First-principles data

crystal, space group, experiment, theory, result
γ-TeO2, -, "TeO2 (alpha-TeO2 (paratellurite), P41212): smallest direct gap = 3.79 eV (powder, diffuse reflectance spectroscopy); TeO2 (paratellurite, P41212): density = 6 g/cm³ (293 K)", hybrid DFT (HSE06), calculated minimum direct band gap 4.57 eV; volumetric mass density 5.37 g/cm³; ΔE vs. competing phases 6 meV/atom
Ba2BiBrCl6, Immm, -, r²SCAN+rVV10, calculated minimum direct band gap 2.70 eV